Experimental results

CuMn2O4 (spinel, Fd-3m, 56 atoms per cell) | measured | unit cell volume 573.9 Å³
ErPO4 (I41/amd, 24 atoms per cell, diffraction) | measured | unit cell volume 281.4 Å³
Ta2C (CdI2 type (C6), P-3m1, 3 atoms per cell) | measured | unit cell volume 41.11 Å³
NbCd3 (Pm-3m, 4 atoms per cell, diffraction) | measured | unit cell volume 74.88 Å³
RhSi (FeSi type, P213, 8 atoms per cell) | measured | unit cell volume 102.8 Å³
ErCl3O12 (P63/m, Z = 2, diffraction) | measured | unit cell volume 410 Å³
Na2C2O7N8H6 (C2, 50 atoms per cell, 153 K, diffraction) | measured | unit cell volume 520.4 Å³
FeF3 (hexagonal tungsten bronze, P6/mmm, Z = 3, 298 K) | measured | unit cell volume 180.6 Å³
Co3Pt (Pm-3m, Z = 1) | measured | unit cell volume 49.19 Å³
RbSb4F13 (I4/m, Z = 2, diffraction) | measured | unit cell volume 609.3 Å³
Li5Sn2 (R-3m, hexagonal axes, 21 atoms per cell) | measured | unit cell volume 386.2 Å³
YNi2P2 (I4/mmm, 10 atoms per cell, powder) | measured | unit cell volume 139 Å³
As2Os (Pnnm, 6 atoms per cell, 298 K, diffraction) | measured | unit cell volume 99.94 Å³
C6H10BO2N3F4 (P21, Z = 2, 293 K, diffraction) | measured | unit cell volume 465.9 Å³
KNb4O6 (P4/mmm, 11 atoms per cell, diffraction) | measured | unit cell volume 141.5 Å³
RbCoCl3 (hexagonal, CsNiCl3 type, P63/mmc, 10 atoms per cell, single crystal, single-crystal X-ray diffraction) | measured | unit cell volume 254.4 Å³